DFT (PBEsol) run on tetragonal calcium copper silicide CaCu3Si (I4mm) finished: lowest optical phonon at the zone centre (negative if imaginary) = 66.02 cm⁻¹
SevenNet-l3i5 (machine-learned potential) run on trigonal BaRhSiO6 (P312) finished: lowest optical phonon at the zone centre (negative if imaginary) = 89.72 cm⁻¹
DFT (PBEsol) run on V3GaO6 (R3) finished: lowest optical phonon at the zone centre (negative if imaginary) = 168.2 cm⁻¹
DFT (PBEsol) run on ZrCoBi (F-43m), -1% uniaxial strain along [110] finished: lowest optical phonon at the zone centre (negative if imaginary) = 178.0 cm⁻¹, mean lattice thermal conductivity at 300 K = 17.87 W/(m K), mean lattice thermal conductivity at 300 K with a single isotope of each element = 18.21 W/(m K) [experimental value: unstrained ZrCoBi (F-43m): thermal conductivity = 9 W/(m K) (polycrystal, 295 K, less the electrons' part)]
r2SCAN meta-GGA run on rhombohedral Ge3Si3C2 (R3m) finished: lowest optical phonon at the zone centre (negative if imaginary) = 73.27 cm⁻¹
r²SCAN+D4 run on zinc-blende ZnS (F-43m), under uniaxial strain of +2% in the [001] direction, other dimensions fixed finished: lowest optical phonon at the zone centre (negative if imaginary) = 268.1 cm⁻¹, mean electronic relative permittivity = 5.433, long-wavelength refractive index (mean over directions) = 2.331, birefringence (extraordinary less ordinary index) = 0.016 [experimental value: unstrained ZnS (F-43m): electronic permittivity = 5.13; unstrained ZnS (wurtzite, P63mc): size of the birefringence = 0.02; unstrained ZnS (β, F-43m): refractive index = 2.36 (single crystal, at 600 nm)]
MACE-MPA-0 (machine-learned potential) run on tetragonal Pd-Cu-Sn compound Pd2CuSn (I4/mmm) finished: lowest optical phonon at the zone centre (negative if imaginary) = 94.80 cm⁻¹
DFT (PBEsol) run on hcp Fe (P6_3/mmc), biaxial ε∥ = +0.75%, (11-20) plane finished: lowest optical phonon at the zone centre (negative if imaginary) = 239.5 cm⁻¹
HSE06 hybrid DFT run on trigonal magnesium zinc arsenide MgZn2As2 (P-3m1) finished: lowest optical phonon at the zone centre (negative if imaginary) = 78.86 cm⁻¹
r²SCAN+rVV10 run on monoclinic ZrSeTe (C2/m), uniaxial strain ε = -0.8% along [100] finished: lowest optical phonon at the zone centre (negative if imaginary) = 65.04 cm⁻¹
r2SCAN meta-GGA run on trigonal Pd-Au-Ag-In compound PdAuAgIn2 (P3m1), at the lattice parameters of NiAuAgIn2 finished: lowest optical phonon at the zone centre (negative if imaginary) = 66.62 cm⁻¹
DFT (PBEsol) run on monoclinic Ta-Cr compound Ta5Cr (C2/m) finished: lowest optical phonon at the zone centre (negative if imaginary) = 102.3 cm⁻¹
DFT (PBEsol) run on orthorhombic hafnium niobium carbide HfNbC (Fmmm) finished: lowest optical phonon at the zone centre (negative if imaginary) = 117.2 cm⁻¹, electron-phonon coupling constant λ = 0.503, electrons' mean free path at 300 K = 6.150 nm
MACE-MPA-0+D3(BJ) (machine-learned potential) run on monoclinic Rb4H4TeS3 (Cm) finished: lowest optical phonon at the zone centre (negative if imaginary) = 30.48 cm⁻¹
PET-OMat-S (machine-learned potential) run on monoclinic Sn2Ge2S3Se (Cm), biaxial ε∥ = +1%, (001) plane finished: lowest optical phonon at the zone centre (negative if imaginary) = 54.12 cm⁻¹
r²SCAN+D3(BJ) run on monoclinic strontium vanadium oxide SrV2O6 (C2/m) finished: lowest optical phonon at the zone centre (negative if imaginary) = 93.39 cm⁻¹, mean electronic relative permittivity = 4.662, long-wavelength refractive index (mean over directions) = 2.159
DFT (PBEsol) run on rhombohedral magnesium tin fluoride MgSnF6 (R-3) finished: lowest optical phonon at the zone centre (negative if imaginary) = 87.43 cm⁻¹, mean electronic relative permittivity = 2.085, long-wavelength refractive index (mean over directions) = 1.444, birefringence (extraordinary less ordinary index) = 0.003
r2SCAN meta-GGA run on monoclinic lithium lead sulfide Li2Pb2S3 (C2/m) finished: lowest optical phonon at the zone centre (negative if imaginary) = 42.60 cm⁻¹
HISS run on LaPdGe2Si (I4mm) finished: lowest optical phonon at the zone centre (negative if imaginary) = 100.4 cm⁻¹
DFT (PBEsol) run on monoclinic barium strontium lead telluride BaSrPb4Te6 (C2/m), uniaxial strain ε = -3.6% along [010] finished: lowest optical phonon at the zone centre (negative if imaginary) = 31.47 cm⁻¹
r2SCAN meta-GGA run on trigonal Sn4Ge7Si (P3m1), biaxially strained by -3% in the (0001) plane, cell otherwise fixed finished: lowest optical phonon at the zone centre (negative if imaginary) = 25.45 cm⁻¹
r²SCAN+D3(BJ)-ATM run on orthorhombic calcium zinc oxide Ca3ZnO4 (Cmmm) finished: lowest optical phonon at the zone centre (negative if imaginary) = 13.29 cm⁻¹, mean electronic relative permittivity = 3.866, long-wavelength refractive index (mean over directions) = 1.966
PET-OMAD-S (machine-learned potential) run on tetragonal Ta-V-Cu-Zn compound TaVCu6Zn4 (I4/mmm), shear strain of +3.6% between the [110] and [001] directions finished: lowest optical phonon at the zone centre (negative if imaginary) = 83.39 cm⁻¹
r2SCAN meta-GGA run on Mg3Zn5O8 (P3m1) finished: lowest optical phonon at the zone centre (negative if imaginary) = 46.59 cm⁻¹, mean lattice thermal conductivity at 300 K = 31.16 W/(m K), lattice thermal conductivity across the c axis at 300 K = 37.69 W/(m K), lattice thermal conductivity along the c axis at 300 K = 18.09 W/(m K), mean lattice thermal conductivity at 300 K with a single isotope of each element = 33.85 W/(m K)
AM05 run on trigonal Sc2O2Se (P-3m1) finished: lowest optical phonon at the zone centre (negative if imaginary) = 147.5 cm⁻¹
DFT (PBEsol) run on tetragonal GeSe2 (I-42d), biaxial ε∥ = +3%, (110) plane finished: lowest optical phonon at the zone centre (negative if imaginary) = 41.95 cm⁻¹, mean electronic relative permittivity = 7.996, long-wavelength refractive index (mean over directions) = 2.828 [experimental value: unstrained GeSe2 (phase not stated): refractive index = 2.83 (at 589 nm, middle principal value)]
MACE-MPA-0 (machine-learned potential) run on rhombohedral rubidium chromium fluoride RbCrF6 (R-3), biaxial ε∥ = -1.2%, (0001) plane (remark: doubtful) finished: lowest optical phonon at the zone centre (negative if imaginary) = 20.74 cm⁻¹
rVV10 run on TlNbOBr4 (C2), at 1 GPa finished: lowest optical phonon at the zone centre (negative if imaginary) = 30.93 cm⁻¹
PBEsol+U run on 3R-YCuO2 finished: lowest optical phonon at the zone centre (negative if imaginary) = 119.4 cm⁻¹, mean electronic relative permittivity = 4.513, long-wavelength refractive index (mean over directions) = 2.124, birefringence (extraordinary less ordinary index) = -0.075
optB88-vdW run on orthorhombic HfCl3Br (Pmn2_1) finished: lowest optical phonon at the zone centre (negative if imaginary) = 38.17 cm⁻¹
HSE06 hybrid DFT run on orthorhombic Na3H2F (Immm) finished: lowest optical phonon at the zone centre (negative if imaginary) = 146.0 cm⁻¹
r2SCAN meta-GGA run on trigonal chromium oxide Cr6O (P-31m) finished: lowest optical phonon at the zone centre (negative if imaginary) = 81.08 cm⁻¹